r²SCAN, harmonic predicts that Sc2RhAl3 (R-3m) has a ratio of the lowest phonon gap's upper edge to its lower (1 if there is no gap) by r2SCAN of 1, a zero-point energy by r2SCAN of 41.2 meV per atom and a vibrational entropy at 298 K by r2SCAN of 160.2 J/(mol K).
a learned potential, harmonic, at constant volume, on a structure that the potential relaxed and DFT didn't predicts that IrBiAs (P2<sub>1</sub>/c) has a harmonic heat capacity at 298 K by a learned potential of 70.8 J/(mol K).
harmonic phonons (r²SCAN+U, with PBEsol+U's Born charges) gives LiCo3MoO5 (C2/c) a ratio of the lowest phonon gap's upper edge to its lower (1 if there is no gap) by r2SCAN+U of 1, a zero-point energy by r2SCAN+U of 58.2 meV per atom, a vibrational entropy at 298 K by r2SCAN+U of 198 J/(mol K) and a harmonic heat capacity at 298 K by r2SCAN+U of 203 J/(mol K).
self-consistent phonons (a learned potential corrected by PBEsol, on DFT's structure as the potential relaxed it when warm) predicts that NaAg<sub>2</sub>SbCl<sub>6</sub> (R-3) (temperature: 300) has a vibrational free energy at 300 K by SCPH in a potential corrected to PBEsol of -59.4 meV per atom and a vibrational entropy at 300 K by SCPH in a potential corrected to PBEsol of 442 J/(mol K).
harmonic phonons (r²SCAN+U, with PBEsol+U's Born charges) predicts that LiCo<sub>2</sub>AlO<sub>4</sub> (Pmn2<sub>1</sub>) has a mean phonon frequency by r2SCAN+U of 394 cm⁻¹, a top of the phonon spectrum by r2SCAN+U of 825 cm⁻¹, a zero-point energy by r2SCAN+U of 73.3 meV per atom, a harmonic heat capacity at 298 K by r2SCAN+U of 145.6 J/(mol K), a mean frequency of Li's vibrations by r2SCAN+U of 410 cm⁻¹ and a root-mean-square displacement of Li along one axis at 298 K by r2SCAN+U of 0.105 Å.
PBEsol, harmonic, at constant volume predicts that Y<sub>3</sub>InBr<sub>3</sub> (Pm-3m) (element: Y) has a harmonic heat capacity at 298 K by PBEsol of 169.4 J/(mol K).
GGA-PBEsol predicts that ZrHfO4 (I41/a) has an entropy at 298.15 K of 115.32 J/(mol K).
a learned potential, quasi-harmonic to first order, at constant pressure, on a structure that the potential relaxed and DFT didn't predicts that V<sub>5</sub>B<sub>3</sub>C (Cmcm) has a heat capacity at constant pressure at 300 K by a learned potential of 156.6 J/(mol K).
PBEsol, harmonic, at constant volume predicts that YAuSiH (P-3m1) has a harmonic heat capacity at 298 K by PBEsol of 76.4 J/(mol K).
PBEsol, quasi-harmonic to first order, at constant pressure predicts that NaBaIrH<sub>6</sub> (F-43m) has a heat capacity at constant pressure at 300 K by PBEsol of 122.4 J/(mol K).
GGA-PBEsol gives Na<sub>2</sub>O (Fm-3m) (at p = 2.5 GPa) a lowest optical phonon at the zone centre (negative if imaginary) of 254.9 cm⁻¹, a mean linear thermal expansion coefficient at 300 K of 21.41 10⁻⁶/K, a mean Grüneisen parameter at 300 K of 1.413, a heat capacity at constant pressure at 300 K of 67.62 J/(mol K) and an entropy at 298.15 K of 70.80 J/(mol K). When Na2O (Fm-3m) at ambient pressure is measured, the heat capacity is 69.1 J/(mol K) (298 K) and the standard entropy is 72.8 J/(mol K) (298 K).
PET-OMAD-S (machine-learned potential) gives MgAgSb (F-43m) (at p = 1.5 GPa) a lowest optical phonon at the zone centre (negative if imaginary) of 139.2 cm⁻¹, a mean linear thermal expansion coefficient at 300 K of 15.74 10⁻⁶/K, a mean Grüneisen parameter at 300 K of 1.817, a heat capacity at constant pressure at 300 K of 73.68 J/(mol K) and an entropy at 298.15 K of 118.92 J/(mol K). In experiments on MgAgSb (F-43m) at ambient pressure, the linear thermal expansion coefficient is 21 10⁻⁶/K (300 to 693 K, high-temperature powder X-ray diffraction).